DFT results

orthorhombic FeCoP₂ (Pmc2₁) was studied in r2SCAN, where its states at the Fermi level per eV per atom of its element (Fe 3d) equals 0.25, its states at the Fermi level per eV per atom of its element (Co 3d) equals 0.23 and its states at the Fermi level per eV per atom of its element (P 3p) equals 0.071.
orthorhombic Na₂ZnSn₂S₆ (Fdd2) was studied in r2SCAN+rVV10, where its vibrational free energy (50 K) equals 35 meV/atom, its vibrational free energy (100 K) equals 30 meV/atom, its vibrational free energy (200 K) equals 11 meV/atom, its vibrational free energy (298 K) equals -19 meV/atom, its vibrational free energy (600 K) equals -152 meV/atom and its vibrational free energy (1000 K) equals -387 meV/atom.
Within r2SCAN, tetragonal CaAu₂O₄ (I4₁/a) (at 600 K) is found to have a frequency below which heat is carried in 100 nm grains (50%) of 67 cm-1 and a frequency below which heat is carried in 100 nm grains (90%) of 182 cm-1.
Te on I's site in rhombohedral SbI3 (R-3) was studied in r2SCAN+rVV10 with HSE06 band edges (remark: further charges may be stable), where its transition level above valence band (0/-1) equals 0.73 eV and its transition level below conduction band (0/-1) equals 1.88 eV.
rhombohedral BiAsTe₃ (R3m) was studied in optB86b-vdW, where its density equals 7.09 g/cm³ and its energy above competing phases equals 20 meV/atom.
orthorhombic Fe₅Ga₃ (Cmmm) was studied in r2SCAN, where its states at the Fermi level equals 0.36 per eV per atom.
Within r2SCAN, AgAlO2 (Pna21) (+1% uniaxial strain along [010]) is found to have a volume of 12.8 Å³ per atom. Experiment gives unstrained AgAlO2 (Pna21) a volume of 12.73 Å³/atom (diffraction).
monoclinic PtGeNiSi₃ (Pm) (on the lattice of PtPdNiSi3) was studied in r2SCAN+rVV10, where its density of states within about 0.4 eV of the Fermi level equals 0.290 states/eV per atom.